compound, space group, system, functional, remark, result, experimental value
ZnTe, F4̄3m, "temperature: 900, bands: hse06, doping: 20", r²SCAN's bands fitted to HSE06's (with spin-orbit coupling), -, "Eg used (HSE06+SOC, < 0 for band overlap) 2.02 eV", -
FeTi₈Si₂, Immm, -, r²SCAN, -, mean Ti Bader volume 12.4 Å³; mean Fe Bader volume 21.9 Å³; mean Si Bader volume 24.3 Å³, -
Nb₃NaO₈, Ibam, -, r²SCAN, -, frequency of the highest phonon mode 878 cm^-1; first moment of the normalized phonon density of states 375 cm^-1; θD (from mean phonon frequency) 720 K; width of the widest forbidden frequency range between phonon bands 0 cm^-1; zero-point energy 69.8 meV/atom; specific heat cv at 298 K 0.522 kJ/(kg K), -
Ga₂Cu₂PdNiZr₂, P4̄m2, -, r²SCAN, -, reflectivity at 450 nm 45 %; reflectivity at 550 nm 42 %; reflectivity at 633 nm 46 %; reflectivity at 650 nm 47 %, -
La2Cu15Ag2, R-3m, -, r²SCAN, -, "absorption cross section per particle volume (C_abs/V) for a small sphere immersed in water, 400 to 700 nm 21 μm²/μm³; absorption cross section per particle volume (C_abs/V) for a small sphere immersed in water, 700 to 1350 nm 3.0 μm²/μm³", -
BaMnS₂O₈, R3̄, -, r²SCAN+U, -, average volume per atom 13 Å³ per atom, -
Sn₆AsTe₃S₂, C2/m, recoil-free γ-ray resonance absorption by tin-119, r²SCAN+rVV10, -, average Mössbauer isomer shift (IS) referenced to CaSnO₃ or SnO₂ 3.37 mm/s, -
VZnBi₂O₆, Cm, -, r²SCAN+U, -, heat of formation -1.8 eV atom⁻¹, -
ZrMgN₂, R3̄m, "point defect Zrᵢ, growth conditions giving the lowest defect formation energy", r²SCAN with HSE06 band edges, further charges may be stable, E_form at the VBM (q = +3) -0.85 eV, -
ZrGe₂S₅Te, Cm, -, LDA, -, heat of formation -0.6 eV atom⁻¹, -
Ir₂Rh₃Cr, P2₁/m, -, r²SCAN, -, bulk resistivity times mean free path along the axis where the product is largest 10.5 ×10⁻¹⁶ Ω m²; charge-current spin polarization Pj 38 %, -
gray As, R-3m, -2% uniaxial strain along [1-100], rVV10, -, strain energy per atom 2.250 meV/atom; axial stress under uniaxial loading (tensile positive) -1.488 GPa, -
C₈H₁₂N₂O₃, P2₁, -, r²SCAN+rVV10, -, nitrogen 2p occupation number per atom 3.6; mean energy of the filled nitrogen 2p states measured from the valence band edge -5.67 eV, -
Ti₃PbO₇, P2₁/m, "point defect Sb_{Ti} (site 3 of 3), sublattice concentration 1/12", r²SCAN, -, net μ_spin per cell 1 μ_B; maximum spin magnetic moment on a single atom 0.128 μ_B, -
FeCoAs, P-62m, "(10-10) surface, ending in Fe over As", r²SCAN, -, out-of-plane displacement of outer iron atoms (positive away from the slab centre) -0.32 Å, -
ZrSiO, P4/nmm, -, PBEsol, -, rigidity modulus 120 GPa; modulus of elasticity 296 GPa, -
SrO, P6₃/mmc, non-spin-polarized, r²SCAN, -, heat of formation -2.9 eV atom⁻¹, "SrO (Fm-3m): formation enthalpy -592 kJ/mol (298 K, Kubaschewski thermochemical tables)"
ordered Nb₂CSe₀.₅S₀.₅Te, Cm, -, rVV10, without LO-TO splitting, highest Γ-point phonon frequency 563 cm^-1, -
D03 WTa₃, -, isolated Si solute atom, r²SCAN, it replaces Ta, solution energy at the solubility limit 1.23 eV; misfit volume ΔV -4.5 Å³ per solute atom, -
RhMgAgF₆, P3̄1c, temperature: 600 K, r²SCAN, -, third- to second-order force ratio F3/F2 in percent at classical thermal displacements 28; 4ph percentage of the scattering rate of heat-carrying modes 23; percentage contribution of tunneling to thermal conductivity 32, -
Mn3Pd3Au2, Pmmm, -, r²SCAN, -, DOS(EF) (with SOC) 0.21 per eV per atom, -
Mo₅B₃, I4/mcm, -, "r²SCAN+DMFT at 600 K with a fixed double counting, paramagnetic", -, "paramagnetic DMFT band gap 0.0 eV; m*/m_band (DMFT) 1.10; linear specific-heat coefficient γ (DMFT, per f.u.) 9.0 mJ/(mol K²); max. local √⟨m_z²⟩ (DMFT) 1.72 μ_B; maximum persistent local magnetic moment along one axis in the paramagnetic state (DMFT) 0.10 μ_B", -
ZnAg₇F₁₂, R3̄, -, r²SCAN, -, paramagnetic Curie–Weiss temperature 154 K, -
FeMgNd₂O₆, P2₁/c, -, r²SCAN+U, -, spacing between the uppermost valence band and the next one of like spin 0.00 eV, -
CaPtO3, P6322, -, M06-HF, -, computed smallest direct gap 10.95 eV, -
Al₂PdIrFe₂Ti₂, P4̄m2, -, r²SCAN, -, bulk resistivity times mean free path along the axis where the product is largest 24.6 ×10⁻¹⁶ Ω m², -
GaIn₂Cd₃P₃Se₃, Cm, -, PBEsol, -, bulk modulus B0 61 GPa, -
PdNiCo₂, P4/nmm, -, r²SCAN, -, volume scaling exponent of the magnetic moment 0.47; B 199 GPa, -
Nb4Mn, I4/m, "+3% biaxial strain in the (001) plane, other dimensions held", r²SCAN, -, lowest optical phonon frequency at Γ (imaginary shown as negative) 141.0 cm^-1, -
rock-salt MgO(100)/cubic MgSe(100) interface, -, -, r²SCAN+rVV10, -, ideal work of separation (W_sep) 0.457 J m⁻²; d_min (film–substrate) 2.05 Å; interface dipole Δ -0.679 eV, -
MoTi₃Ge₂, P3̄m1, -, r²SCAN, -, density 6.939 g/cm^3; mean nearest-neighbour (NN) spacing 2.616 Å; a-axis lattice constant 4.475 Å; c 5.310 Å; ⟨d⟩ from the Ge site to its 14 NNs 2.943 Å, -
Ti2InN, R-3m, "Ga substituting for In, 1 in 7", HSE06, -, density of states N(E) averaged over approximately EF ± 0.4 eV 0.359 states/eV per atom, -